[r2SCAN] Ga3Ge2Sc3Zn (P-62m): resistivity times mean free path along worst axis = 25.5 ×10⁻¹⁶ Ω m²
[LC-ωPBE+SOC] n = 3 Ruddlesden–Popper O10Sr4Ti3, (001) plane strained biaxially by +1%, remaining dimensions unchanged: theoretical band gap = 8.6 eV; vs lab value: O10Sr4Ti3 (I4/mmm): band gap = 3.39 eV (film, 49.3 nm, in the basal plane, ellipsometry and reflectivity)
[r2SCAN] Ca2FN2 (C2/c), temperature: 600 K (remark: metallic, and in good metals electrons carry most of the heat; the lattice part leaves out scattering by electrons, so may be too high): lattice thermal conductivity = 3.7 W/(m K), isotopically pure lattice thermal conductivity = 3.7 W/(m K), lattice thermal conductivity in 100 nm grains = 3.1 W/(m K), lattice thermal diffusivity = 1.4 mm²/s, isochoric heat capacity = 2.62 MJ/(m³ K), heat capacity weighted anharmonic linewidth percent of frequency = 3.8
[r²SCAN+rVV10, for the best-conducting or the mean polarisation] MgSn2Sb2 (Cmc21) (remark: above a zero of ε1 at 0.29 eV that is too damped to count): energy of the lowest plasmon for the best-conducting or the mean polarisation = 13.93 eV
[r²SCAN+rVV10] NaH (100) [Fm-3m] with an IrO2 (100) [P4_2/mnm] overlayer (remark: this method failed a lab check: work of separation): work of separation = 1.08 J/m²
[HSE06] Al4Pd5Y (P4/mmm), -0.75% strain applied along the [100] axis (remark: doubtful: differences from other cells or methods may come from unequal k-meshes, smearings or other settings): energy relative to the unstrained cell = 0.137 meV/atom, uniaxial stress, positive in tension = -0.405 GPa
[r2SCAN] elpasolite F6GaKRb2 (Fm-3m) (remark: has imaginary modes): electronic permittivity = 2.05, refractive index = 1.43, birefringence = 0.000, reflectance below the gap = 0.031, electronic polarisability = 10.5 Å³ per formula unit, highest polar longitudinal frequency = 540 cm-1
[r²SCAN+rVV10 with HSE06 band edges] AgAs3K2Se6 (P2_1/c), Se self-interstitial (Se_{i}), under the most favorable growth conditions for the defect (remark: further charges may be stable): formation energy with Fermi level at valence band top (charge +2) = 0.23 eV, formation energy with Fermi level at valence band top (charge +1) = 0.57 eV, formation energy with Fermi level at valence band top (charge 0) = 1.02 eV, formation energy with Fermi level at valence band top (charge -1) = 2.47 eV, formation energy with Fermi level at valence band top (charge -2) = 3.92 eV